First-principles data

MnAu2Ga (Fm-3m) / HSE06 / computed E_gap: 0.0 eV
CsSnPBr6 (P312) / HSE06 / computed E_gap: 3.0 eV
RhSb2 (P2_1/c), under uniaxial strain of -1.2% in the [100] direction / HSE06 / computed min. direct gap: 0.352 eV
(010)-oriented β′-MoO3 surface / r2SCAN+U / surface formation energy: 0.3 J m-2
VNi2Pt (I-4m2) / r2SCAN / Fermi-level density of states g(EF) in the presence of SOC: 0.72 per eV per atom / cohesive energy including spin-orbit coupling: 5.11 eV/atom
SrO2 (Immm), at 2.5 GPa / vdW-DF3-opt2 / atomic volume: 15 Å3/atom [measured: SrO2 (I4/mmm) at ambient pressure: volume 13.76 Å³/atom (diffraction)]
Ba2IrTaO6 (Fm-3m) / r2SCAN shifted to the HSE06 gap / direct absorption onset at α = 10 μm⁻¹: 4.67 eV / absorption coefficient at 589 nm from direct transitions: 0.00 per μm / ideal solar cell efficiency η (thickness L = 0.5 μm, direct absorption): 0.6 %
CaScMg (P4/nmm) / r2SCAN / minimum Sc–Mg interatomic distance: 3.12 angstrom / minimum Ca–Mg interatomic distance: 3.44 angstrom
Sr3MoO6 (R-3), for T = 300 K / r2SCAN / κL: 5.3 W/(m K) / lattice contribution to thermal conductivity in the isotopically pure limit: 5.3 W/(m K) / lattice thermal conductivity at a grain size of 100 nm: 3.1 W/(m K) / phononic thermal diffusivity: 2.5 mm²/s / isochoric volumetric heat capacity: 2.12 MJ/(m³ K) / heat-capacity-weighted mean anharmonic linewidth relative to frequency (%): 2.5
ScCrNbO6 (P-31c) / r2SCAN+U / C11: 317 GPa / C12: 200 GPa / C13: 122 GPa / C33: 215 GPa / C44: 71.5 GPa / C15: 52.0 GPa
TaV2Pd9 (P-3m1) / MVS / magnetization M: 0.3 μB/atom
Ni3Ir (I4/mmm) / r2SCAN / K0: 243 GPa
LaCu3Zn (I4mm) / r2SCAN / atomic volume: 18 Å3/atom
Sc2CuIn3 (Pmm2) / r2SCAN / spontaneous magnetization: 0.010 T / Fermi-level spin polarization: -9 %
Fe5Co (P4/mmm) / r2SCAN (remark: metallic, and in good metals electrons carry most of the heat) / B/G: 2.25 / longitudinal elastic wave velocity (vl): 6.03 km/s / sound velocity vT (shear mode): 3.19 km/s / mean sound velocity vm: 3.56 km/s / T_Debye: 469 K / κph,min: 1.3 W/(m K)
a-Si0.685B0.137N0.178:H (27 at.% H, ρ = 1.971 g/cm³) / r2SCAN+rVV10 (remark: a learned potential made the glass) / amorphous limit of thermal conductivity (Cahill–Pohl) at 300 K: 1.1 W/(m K) / Cahill–Pohl κ_min(T → ∞): 1.4 W/(m K) / longitudinal sound velocity: 6.77 km/s / transverse sound velocity vt: 3.98 km/s
MgHgCd2S4 (I-42m) / r2SCAN+rVV10 / energy above the convex hull: 29 meV per atom / E_coh: 3.04 eV/atom / density ρ: 4.90 g/cc / formation energy per atom including spin-orbit coupling: -0.851 eV/atom
ScZrCr4 (I-4m2) / r2SCAN / highest spin moment in any atom-centred sphere: 2.92 μB / average spin splitting in the highest 1 eV of occupied states: 0.163 eV / mean spin splitting ⟨ΔEs⟩ of the empty bands (lowest 1 eV): 0.21 eV / maximum current spin polarization: 13 %
InSnF6 (R-3) / r2SCAN / formation enthalpy: -2.6 eV/atom
CaCo4Sb12 (Im-3) / r2SCAN / asymmetry parameter of the electric field gradient at Sb: 0.46 / magnitude of the Sb quadrupole coupling constant: 196 MHz / highest nuclear quadrupole resonance frequency of antimony: 56.7 MHz
HfWMn (Imma) / r2SCAN / K0: 183 GPa
huntite-type GdAl3(BO3)4, for T = 300 K / r2SCAN / lattice contribution to the thermal conductivity along a within one grain of size 100 nm: 7.9 W/(m K) / κL along b in a single 100 nm grain: 7.9 W/(m K) / lattice thermal conductivity along the c axis within a single 100 nm grain: 7.6 W/(m K)
ordered Mg0.2Zn0.8S (I-4m2) / r2SCAN / conduction-band effective mass: 0.21 m_e
SmNiGa2 (Cmmm) / r2SCAN / average Bader charge of Sm: 1.55 e / average Bader charge of Ni: -0.71 e / average Bader charge of Ga: -0.42 e
Ba4Rh3Cu (Pmm2) / r2SCAN / spontaneous magnetization: 0.022 T / Fermi-level spin polarization: -8 %
BaFe2Se4 (I4/m) / r2SCAN (remark: not the ground state) / atomic volume: 25 Å3/atom
Si(CN2)2 (Pn-3m) / HSE06 / formation enthalpy: -0.2 eV/atom
V4MoMn (P4/mmm) / r2SCAN / formation enthalpy: -0.1 eV/atom
(001)-oriented Cs2WO4 surface (C2/m) / r2SCAN / surface formation energy: 0.2 J m-2
MgZr2Cu (P4mm) / r2SCAN / density ρ: 5.63 g/cc / decomposition energy ΔEd (compound minus competing phases): 33 meV per atom / E_coh: 4.32 eV/atom / DOS at EF: 0.48 per eV per atom
ZrNi4Ag (F-43m) / r2SCAN / color coordinate L*: 82 / a* value: 3 / CIE 1976 b* coordinate: 9 / C*: 9
C4H12Co2N2O8P2 (P-1) / r2SCAN+U+rVV10 / formation enthalpy: -1.0 eV/atom